DFT results

formula  space group  case  theory  remark  result  measured
Mg3Pt12Al  P4/mmm  -  DFT (r2SCAN)  -  plasma frequency 5.20 eV; Fermi-surface rms average of vF 4.36 ×10⁵ m/s; electrical resistivity times electron MFP 8.74 ×10⁻¹⁶ Ω m²; ħω_p,min 4.45 eV; Drude plasma energy (maximum over directions) 5.54 eV; ρλ along the most favorable axis 7.75 ×10⁻¹⁶ Ω m²  -
Ca8Mn5Ti3O24  P4/mmm  -  r2SCAN+U  -  CBM effective mass 0.41 m_e  -
Rb₂PbZr₃O₈  R3m  -  DFT (r2SCAN)  -  calculated band gap Eg 4.14 eV  -
Zr₄Sb₅  P6₃/mcm  -  DFT (r2SCAN)  -  net magnetic moment μ 0.00 μB per atom  -
Y₈IrGa₂  C2/m  -  DFT (r2SCAN)  metallic, and in good metals electrons carry most of the heat  bulk-to-shear modulus ratio 2.12; compressional wave velocity 4.01 km s⁻¹; transverse acoustic velocity 2.16 km s⁻¹; average sound speed v_avg 2.41 km s⁻¹; θD 239 K; κ_min 0.52 W/mK  -
Re4Si7  Cm  -  HSE06 with spin–orbit coupling  -  undoped Seebeck coefficient along the third-best conducting direction at 300 K -614 uV/K; undoped Seebeck coefficient along the third-best conducting direction at 600 K -443 uV/K; undoped Seebeck coefficient along the third-best conducting direction at 900 K -384 uV/K  -
orthorhombic strontium hafnium oxide  Pnma  -  DFT (LDA)  -  calculated direct band gap 4.13 eV  SrHfO3 (Pnma): band gap 6.1 eV (film, spectroscopic ellipsometry)
ScIrSn  F-43m  -  hybrid DFT (HSE06)  -  ΔEf -0.81 eV per atom  -
IrSn  R3̄m  -  RPA@r2SCAN  -  ΔEf 0.02 eV per atom  -
YMg₃N₃  R3̄  -  DFT (r2SCAN)  -  average volume per atom 13.4 Å^3/atom  -
Y₂SnS₄  R3̄m  -  hybrid DFT (HSE06)  -  calculated direct band gap 2.01 eV; calculated band-gap energy (incl. SOC) 1.96 eV  -
CoIn₂SnO₆  R3  -  DFT (r2SCAN)  -  average volume per atom 12.0 Å^3/atom  -
BiAl(BO₃)₂  C2  gap: HSE06, wavelength: 589, thickness: 500  DFT (r2SCAN)  -  calculated Kane energy EP of the lowest direct interband transition 1.50 eV  -
Ba₂TcO₄  I4/mmm  -  DFT (r2SCAN)  -  net magnetic moment μ 0.00 μB per atom  -
Ti₂CuAu₂  I4/mmm  -  DFT (r2SCAN)  -  maximum magnetic moment on an individual atom 0.52 Bohr magnetons; magnetization 0.00 T; abs(P(EF)) 0.00 %; min(E_non-FM) − EFM -15 meV per magnetic atom  -
wolframite-type nickel(II) molybdate  -  biaxial ε∥ = +2%, (010) plane  hybrid DFT (HSE06)  not the ground state  calculated band gap Eg 3.11 eV  unstrained NiMoO4 (P2/c): band gap 1.7 eV (polycrystal, 295 K, optical reflectance edge)
Y₂CoNi₃P₄  P4̄m2  -  r2SCAN with spin–orbit coupling  -  orbital moment μL of Co for spins parallel to the c axis 0.048 Bohr magnetons  -
AcReO₄F₂  P1  -  r2SCAN shifted to the HSE06 gap  -  n(0) 1.78; electronic part of the relative permittivity (εel) 3.17; index of refraction n for 589 nm light 1.81; optical birefringence (λ → ∞) 0.036; birefringence at 589 nm 0.039; Abbe number 35  -
MnNi₂Pt₆  C2/m  -  DFT (r2SCAN)  -  nearest-neighbour Mn–Pt distance 2.61 Å; nearest-neighbour Ni–Pt distance 2.65 Å  -
Sr₂Bi₂O₂S₃  C2/m  Sn on the Bi site (SnBi)  hybrid DFT (HSE06)  -  (−/+) transition level above the valence band 0.85 eV; (−/+) transition level below the conduction band 1.23 eV  -
Bi₂Cu₂O₂TeSe  P4mm  (1 0 1) slab, terminated by Te over O, from the bulk band edges  DFT (r2SCAN)  -  surface electron affinity χ 4.65 eV  -
cubic rubidium chloride (100) contacted by monoclinic tantalum trisulfide (102̄)  -  -  r2SCAN+rVV10 with HSE06 band edges  this method failed a lab check: a barrier's change between two metals on one substrate  electron injection barrier 3.73 eV; hole injection barrier 2.56 eV  -
2H-WSe2  P63/mmc  on the r2SCAN+rVV10 structure  B3LYP  it relaxed far from the starting structure  calculated band gap Eg 1.95 eV  band gap 1.2 eV (indirect)
Nb₃MoSe₈  Pm  -  r2SCAN+rVV10  -  ΔEf -0.93 eV per atom  -
Y₂Cu₃Si  R3̄m  -  DFT (PBEsol)  -  density of states within about 0.2 eV of the Fermi energy 0.564 states/eV per atom; isotropic shear modulus μ (Hill approximation) 53.39 GPa; modulus of elasticity (Hill average) 136.9 GPa; elastic tensor component C11 189.7 GPa; elastic tensor component C12 68.18 GPa; elastic tensor component C13 66.27 GPa  -
Bi₇RuO₈(NO₃)₈  P2  -  r2SCAN+rVV10  -  magnetization 0.00 T; min(E_non-FM) − EFM -2 meV per magnetic atom  -
BeCN₂  P6₃cm  -  r2SCAN+rVV10  -  net magnetic moment μ 0.00 μB per atom  -
Sr₃Al₃Si₂  Cmcm  -  DFT (r2SCAN)  -  reflectivity (450 nm) 46 %; reflectivity (550 nm) 43 %; reflectivity (633 nm) 43 %; reflectivity (650 nm) 43 %  -
Co₂Ni  Pnma  -  phonons alone in PBEsol, with the spins held in order, at 300 K  -  electronic mean free path ℓ (300 K, phonon scattering only) 68.2 nm; resistivity due to electron-phonon scattering at 300 K 2.14 μΩ-cm  -
Ti₂WCu  P4/mmm  (1 1 0) slab, 8.9-Å-thick slab  DFT (r2SCAN)  -  mean distance to the closest neighbouring atom 2.608 Å; film thickness (nucleus to nucleus) 6.621 Å; shortest interatomic distance 2.580 Å  -
Ga₇As₆Sb  R3m  biaxial ε∥ = +2%, (0001) plane  hybrid DFT (HSE06)  -  calculated lowest direct band-gap energy E_dir 0.366 eV  -
Mg₂CrV₃O₁₁  P1̄  -  hybrid DFT (HSE06)  -  calculated band gap Eg 3.73 eV  -